marcasite FeS2 (Pnnm): calculated and measured properties

Highest zone-center phonon (calculated without LO-TO splitting). Measurements give 455 cm⁻¹ (Raman scattering). Calculations give 450.6 cm⁻¹ with PET-OMat-S (machine-learned potential), 458.6 cm⁻¹ with PET-OMAD-S (machine-learned potential), 457.1 cm⁻¹ with r2SCAN, 493.9 cm⁻¹ with LDA, 456.7 cm⁻¹ with PET-MAD-S 1.6+D3(BJ) (machine-learned potential), 481.5 cm⁻¹ with PBEsol, 454.4 cm⁻¹ with PBE and 395.6 cm⁻¹ with MACE-MPA-0 (machine-learned potential).

Heat capacity at 300 K. In the lab it is 62 J/(mol K) (heat capacity, marcasite). Calculations give 61.47 J/(K mol FeS2) with r2SCAN, 60.9 J/(K mol FeS2) with PBEsol and 61.8 J/(K mol FeS2) with PET-OMAD-S (machine-learned potential).